Computed values

Within r²SCAN+rVV10, C<sub>8</sub>H<sub>20</sub>AuClN<sub>4</sub>O<sub>2</sub> (space group C2/c) is found to have a zz component of the O electric-field-gradient tensor in its principal axis system of -16.0 ×10²¹ V/m², an asymmetry parameter η of the O EFG tensor of 0.92, a magnitude of e²qQ/h at the O site of 9.90 MHz, a position of the highest-frequency peak in the oxygen NQR spectrum of 2.65 MHz, a zz component of the Cl electric-field-gradient tensor in its principal axis system of 2.70 ×10²¹ V/m² and an asymmetry parameter η of the Cl EFG tensor of 0.81.
Within r²SCAN+rVV10 with HSE06 band edges, Er on Zn's site in Mg3ZnSe4 (space group P-43m) (in the growth that favours it most) is found to have a formation energy with the Fermi level at midgap of 0.61 eV.
WTh<sub>3</sub>N<sub>6</sub> (space group Cmc2<sub>1</sub>) was studied in r²SCAN, where its Th 6d PDOS per atom integrated over occupied states equals 1.7, its occupied Th 6d band center relative to the valence band maximum equals -2.60 eV, its Th 5f PDOS per atom integrated over occupied states equals 0.6, its occupied Th 5f band center relative to the valence band maximum equals -1.37 eV, its W 5d PDOS per atom integrated over occupied states equals 3.5 and its occupied W 5d band center relative to the valence band maximum equals -3.71 eV.
Within r²SCAN+SOC, n-type carriers in YSbSe<sub>3</sub> (space group P2<sub>1</sub>/m) (remark: The undoped crystal's own electrons and holes change the coefficient by 10 μV/K or more up to 10¹⁸ per cm³ at 900 K, and the second set's often at heavier doping and lower temperature too. Those values hang on the gap, and on giving electrons and holes the same relaxation time. r2SCAN usually makes a gap too narrow. HSE06 gives these bands a gap of 1.27 eV) is found to have a thermopower S with 1e+18 carriers/cm³ at 600 K of -563 μV K⁻¹, a thermopower S with 1e+19 carriers/cm³ at 600 K of -365 μV K⁻¹, a thermopower S with 1e+20 carriers/cm³ at 600 K of -171 μV K⁻¹ and a thermopower S with 1e+21 carriers/cm³ at 600 K of -41 μV K⁻¹.
IrMnGe (space group P-62m) was studied in r²SCAN+SOC, where its m<sub>orb</sub>(Mn) for M ∥ a equals 0.037 Bohr magnetons.
Within r²SCAN+rVV10, BiAgP<sub>2</sub>S<sub>6</sub> (space group P-1) is found to have an a-axis length of 6.402 Å, a cell parameter along the b axis of 7.166 Å, a length of lattice vector c of 9.599 Å, an α of 92.35 deg, an angle β between lattice vectors a and c of 91.18 deg and a γ of 95.02 deg. Experiment gives it a = 6.383, b = 7.144, c = 9.537 Å (single crystal, 298 K, single-crystal X-ray diffraction, on the paper's own axes).
Within HSE06, PbBi2HfO6 (space group R3) is found to have a volume per atom of 15.9 A^3/atom.
Within r²SCAN+rVV10, MoK<sub>2</sub>OS<sub>3</sub> (space group Pnma) is found to have an effective electron mass in the b direction of 0.72 m_e, an electron effective mass along the a axis of 1.8 m_e and an electron effective mass along [001] of 2.8 m_e.
Within vdW-DF2, a neutral Y vacancy in a sheet of YHBrI (36-atom cell) is found to have a total magnetization of the cell of 3 Bohr magnetons.
AgPtPd<sub>2</sub>Mg<sub>4</sub> (space group R-3m) was studied in r²SCAN, where its bulk modulus B<sub>0</sub> equals 100 GPa.
Interstitial O in Sr2PO3N (space group Pnma) (in the growth that favours it most) was studied in r²SCAN with HSE06 band edges, where its formation energy with the Fermi level at midgap equals 3.60 eV.
SmKS<sub>2</sub> (space group R-3m) was studied in r²SCAN+rVV10, where its stiffness matrix element C<sub>11</sub> equals 98.9 GPa, its stiffness matrix element C<sub>12</sub> equals 26.5 GPa, its stiffness matrix element C<sub>13</sub> equals 26.7 GPa, its stiffness matrix element C<sub>33</sub> equals 72.6 GPa, its stiffness matrix element C<sub>44</sub> equals 30.2 GPa and its stiffness matrix element C<sub>14</sub> equals 10.5 GPa.